DFT results

HfMnIrGe (space group F4̄3m) / HISS / minimum optical phonon frequency ω_min at the Γ point (imaginary modes negative) 176.7 cm⁻¹
CoPtB₂ (space group Amm2) / r2SCAN meta-GGA (remark: without LO-TO splitting) / highest phonon wavenumber at q = 0 (without LO–TO splitting) 666 cm⁻¹
MnPt₉Sn₂ (space group P4/mmm) / r2SCAN meta-GGA / volume per atom 15.9 Å³ per atom
Mg₃In₄Al (space group I4/mmm) / r2SCAN meta-GGA / electric field gradient V_zz at In -3.92 ×10²¹ V/m² / electric field gradient asymmetry η at the indium nucleus 0.50 / abs(C_Q) for In 73.2 MHz / highest In NQR frequency 11.9 MHz / electric field gradient V_zz at Al 0.34 ×10²¹ V/m² / electric field gradient asymmetry η at the aluminum nucleus 0.00
calomel (HgCl) / optB86b-vdW / volume per atom 27.6 Å³ per atom [lab value: volume 27.35 Å³/atom (diffraction)]
BaSr₂MgSi₂O₈ (space group P3̄m1), Li_Sr center / r²SCAN with HSE06 band edges (remark: further charges may be stable) / ε(0/-1) − E_v 1.33 eV / E_c − ε(0/-1) 5.33 eV
Lu₄O₄H₃F (space group Pm) / GGA-PBEsol / harmonic mean of the directional hole effective masses 0.813 m_0 / modulus of rigidity (Hill average) 62.16 GPa / Hill-averaged Young's modulus 161.3 GPa / ω_max(Γ) of the simulation cell 1111 cm⁻¹ / mixing energy relative to LuOH and LuOF in the R3̄m structure 8.992 meV per atom / ν_VRH 0.298
amorphous titanium aluminum oxide (Al/(Ti+Al) = 0.29) / r²SCAN+rVV10 (remark: a learned potential made the glass; this method failed its lab check; its conductivities tend to be low) / κ_AF(300 K) 1.25 W/m·K / D_th at 300 K 0.482 mm²/s
La₂Ir₅Ge₃ (space group Ibam) / r2SCAN meta-GGA / bare conduction-electron plasma energy E_p 2.27 eV / lowest unscreened intraband plasma energy over electric-field directions 1.90 eV / lowest plasmon frequency 15.45 eV / quasi-static Q_LSPR (−ε_1/ε_2) at 633 nm 0.06 / solar absorptivity of the opaque material 44 % / fraction of daylight transmitted by a 10-nm-thick film 27 %
AuSe₄S₂Cl₂ (space group P1̄) / r²SCAN+rVV10 / abs(C_Q) for Cl 35.7 MHz / highest Cl NQR frequency 17.9 MHz
SrMnO3 (space group C2221) / r²SCAN+U / total magnetic moment per atom 0.00 μ_B/atom
BaMgZnGa2 (space group I-4m2) / r2SCAN meta-GGA / volume per atom 23.7 Å³ per atom
Na₂SrBiF (space group P4/mmm) / DFT-LDA / minimum optical phonon frequency ω_min at the Γ point (imaginary modes negative) 70.91 cm⁻¹
CsLaZnTe₃ (space group Cmcm) / r²SCAN+rVV10 / second-order elastic constant C44 3.1 GPa / second-order elastic constant C55 15.8 GPa / second-order elastic constant C66 15.1 GPa
Ba₆Sr₃Ca₂ (space group C2/m) / r2SCAN meta-GGA / atomisation energy per atom 1.94 eV per atom / theoretical density 2.92 g/cc
Cu₂HgSiTe₂S₂ (space group C2) / r2SCAN meta-GGA (remark: signs depend on the cell's orientation) / piezoelectric strain coefficient d34 -2.9 pC/N / piezoelectric strain coefficient d36 -8.4 pC/N
Cs₂TlMg₂Br₇ (space group I4/mmm) / r²SCAN+rVV10 / calculated band-gap energy 4.06 eV
Ag₂InF₆ (space group P4₂/mnm) / r2SCAN meta-GGA / average atomic basin volume of silver from Bader analysis 17.4 Å³ / average atomic basin volume of indium from Bader analysis 11.5 Å³ / average atomic basin volume of fluorine from Bader analysis 15.0 Å³
KHoO₂ (space group R3̄m), Re_Ho center / the study of a defect in HSE06 (with r²SCAN's lattice and size correction) (remark: 4f levels left out) / depth of the defect donor level from the conduction band edge (HSE06 hybrid functional) 1.38 eV / HSE06 acceptor ionisation energy of the defect, measured from the top of the valence band 4.83 eV / HSE06 trap depth of the deepest defect level, relative to the nearest band edge 2.08 eV
Nb₂MoO₈ (space group Cmm2), pressure: 5 GPa / DD-RSH-CAM / calculated lowest direct bandgap 3.618 eV
Hf₂Te₃ (space group C2/m) / r²SCAN+rVV10 / bare conduction-electron plasma energy E_p 1.33 eV / lowest unscreened intraband plasma energy over electric-field directions 1.03 eV / lowest plasmon frequency 17.88 eV / solar absorptivity of the opaque material 57 % / fraction of daylight transmitted by a 10-nm-thick film 39 % / hyperbolic spectral bandwidth Δ(ħω) 0.00 eV
H₄Pb₂CuO₄Br₂ (space group P4mm) / PBEsol+DMFT / largest screened d-shell local moment in the paramagnetic phase 0.867 μ_B / largest instantaneous d-shell moment m_inst 0.941 μ_B
Li₂MnSiS₄ (space group I4̄) / r2SCAN meta-GGA / electron effective mass 4.10 m_0
TiV2C2 (space group Immm) / r2SCAN meta-GGA / interband contribution to ε_2 at 0.5 eV 42 / interband contribution to ε_2 at 0.75 eV 34 / interband contribution to ε_2 at 1 eV 30 / interband contribution to ε_2 at 1.25 eV 26 / interband contribution to ε_2 at 1.5 eV 23 / interband contribution to ε_2 at 2 eV 22